DFT results

We ran r2SCAN meta-GGA on CrSi2-type WAl2 and found that its computed Eg is 0.00 eV.
When PbGaSiH in P3m1, no. 156 is calculated with GGA-PBEsol, the computed Eg is 0.00 eV.
We ran GLLB-SC on Sr3PbSe4 in Pm-3m and found that its computed Eg is 2.20 eV.
When Ba2CO4 in Pnma, no. 62 is calculated with r2SCAN meta-GGA, the computed Eg is 5.00 eV.
We ran r2SCAN meta-GGA on SrZn2Al2 in I4/mmm, no. 139 and found that its computed Eg is 0.00 eV.
We ran GGA-PBEsol on zincblende aluminium arsenide in F-43m, no. 216 (biaxially strained by +1.6% in the (111) plane) and found that its computed Eg is 1.24 eV. When unstrained AlAs (F-43m) is measured, the band gap is 2.16 eV.
We ran HSE06 hybrid DFT on Na2CuAs in Cmcm and found that its computed Eg is 1.29 eV.
We ran HSE06 hybrid DFT on Tl4HgTe3 in I222, no. 23 and found that its computed Eg is 0.51 eV.
When Ca6As2PI3 in C2/m is calculated with DFT-LDA, the computed Eg is 1.37 eV.
We ran HSE06 hybrid DFT on KHgSb in P-6m2, no. 187 and found that its computed Eg is 0.00 eV. Experiment gives KHgSb (P63/mmc) a band gap of 0.2 eV (roughly, an indirect gap, at 10 K, by angle-resolved photoemission, on a single crystal).
When MgZn3O4 in Amm2 (+2.25% uniaxial strain along [001]) is calculated with HSE06@PBE, the computed Eg is 2.95 eV. When MgZn3O4 (alloy, P63mc) is measured, the band gap is 3.83 eV (film, optical absorption).
We ran r2SCAN meta-GGA on Be3B2N4 in P6_3/mmc, no. 194 and found that its computed Eg is 5.06 eV.
When GaAl(BO3)2 in R-3, no. 148 is calculated with an optimally tuned hybrid with spin-orbit coupling, the computed Eg is 8.58 eV.
When Rb2Sr(O2)2 in Ibam, no. 72 is calculated with DD-r2SCANH with spin-orbit coupling, the computed Eg is 5.82 eV.
When SrZn2Si2 in I4/mmm, no. 139 is calculated with r2SCAN meta-GGA, the computed Eg is 0.00 eV.
We ran GW (G0W0@PBEsol) on wurtzite MgSe in P63mc and found that its computed Eg is 4.10 eV. Measurements on MgSe (zinc blende, F-43m) find a band gap of 4.05 eV (300 K).
We ran r2SCAN meta-GGA on TiCu2Al in P4mm, no. 99 and found that its computed Eg is 0.00 eV.
When ordered Ga0.75Al0.25Sb in R3m, no. 160 is calculated with DFT-LDA, the computed Eg is 0.23 eV.
When Pb2InSbO6 in R3, no. 146 is calculated with DD-r2SCANH with spin-orbit coupling, the computed Eg is 3.54 eV.
When wurtzite ZnO in P63mc is calculated with DFT-LDA, the computed Eg is 1.04 eV. Experimentally, ZnO (P63mc) has a band gap of 3.2 eV (wurtzite).
We ran r2SCANh on BaHgO2 in R-3m and found that its computed Eg is 3.75 eV.
When CeGd2Pt2 in R-3 is calculated with r2SCAN meta-GGA, the computed Eg is 0.00 eV.
When KNa3WO5 in C2/m, no. 12 is calculated with HSE06 hybrid DFT, the computed Eg is 5.37 eV.
When KSrF3 in R3c, no. 161 is calculated with DD-r2SCANH with spin-orbit coupling, the computed Eg is 12.09 eV.